Computed values

compound, space group, case, experiment, theory, remark, result
Sr4CaZn, No. 123, -, -, DFT-r2SCAN, -, bulk modulus 16 GPa
"Ge–Si–Te–Se glass (25 at.% Ge, 13 at.% Si, 52 at.% Te and 10 at.% Se)", -, -, -, r2SCAN+rVV10, a learned potential made the glass, density 4.838 g/cm³; Young's modulus 19.896 GPa; mean coordination 2.730; mean bond length 2.580 Å; formation energy -0.013 eV/atom
La5Ge2Sb2, No. 64, recoil-free γ-ray resonance absorption by antimony-121, -, r2SCAN+rVV10, -, isomer shift against InSb (Sb) 1.12 mm/s; quadrupole coupling (Sb) -2.30 mm/s; field gradient Vzz (Sb) 5.24 ×10²¹ V/m²; field gradient's asymmetry (Sb) 0.95
cubic Laves phase ZrFe2, -, -, a = 7.056 Å (MgCu2 type), LAK, -, lattice constant a 7.289 Å
Ba6RhPdAg2, No. 14, -, -, DFT-r2SCAN, -, states at the Fermi level 0.73 per eV per atom
NaFe3(CO3)4, No. 155, -, -, r2SCAN+U, -, magnetic moment 0.00 μB per atom
Fe3Ga2, R-3m, "(11-20) surface, 6.1 Å film", -, DFT-r2SCAN, -, density of states within about 0.2 eV of the Fermi level 0.531 states/eV per atom; spin polarisation near the Fermi level -28.62 %; largest spin moment on one atom 2.825 μB
InAlS2, C2/c, -, -, DFT-r2SCAN, -, lowest optical phonon at the zone centre (negative if imaginary) 33.44 cm⁻¹
aluminum selenide, No. 9, electron carriers, -, r2SCAN+SOC, -, "highest power factor over relaxation time (with a coefficient of at least 100 microvolt per K, 300 K) 16 ×10¹⁰ W/(m K² s)"
LiNi7O8, No. 2, "double counting: following, bands: r2scan, kelvin: 600", -, "r2SCAN+DMFT at 600 K with no U on the anions, paramagnetic, with an assumed rate for phonons", -, paramagnet's resistivity at 600 K by DMFT 381 μΩ cm; paramagnet's Seebeck coefficient at 600 K by DMFT 55 μV/K
BiAsTeSe2, R3m, holes, -, HSE06+SOC, -, Seebeck coefficient at 900 K (doping 1e+19 per cm³) 202 μV/K; Seebeck coefficient at 900 K (doping 1e+20 per cm³) 274 μV/K; Seebeck coefficient at 900 K (doping 1e+21 per cm³) 122 μV/K
tin telluride, No. 198, -, SnTe (Fm-3m): volume 31.45 Å³/atom (diffraction), DFT-r2SCAN, -, volume 34.4 Å³ per atom
Zr6RhAl2, No. 189, "neutral H interstitial (H_i), 27-atom cell, μi = μi(pure element)", -, vdW-DF, doubtful: it includes the strain energy of another functional's geometry, formation energy -0.60 eV
(H3O)Br·3H2O, No. 4, -, -, r2SCAN+rVV10, -, mean Bader charge (O) -1.24 e; mean Bader charge (H) 0.63 e; mean Bader charge (Br) -0.71 e
ZrICl, No. 12, "free-standing 2D crystal, 2 monolayers", -, rVV10, -, cleavage energy 0.36 J/m²
InVSe2, P-6m2, -, -, DFT-r2SCAN, -, calculated band gap 0.00 eV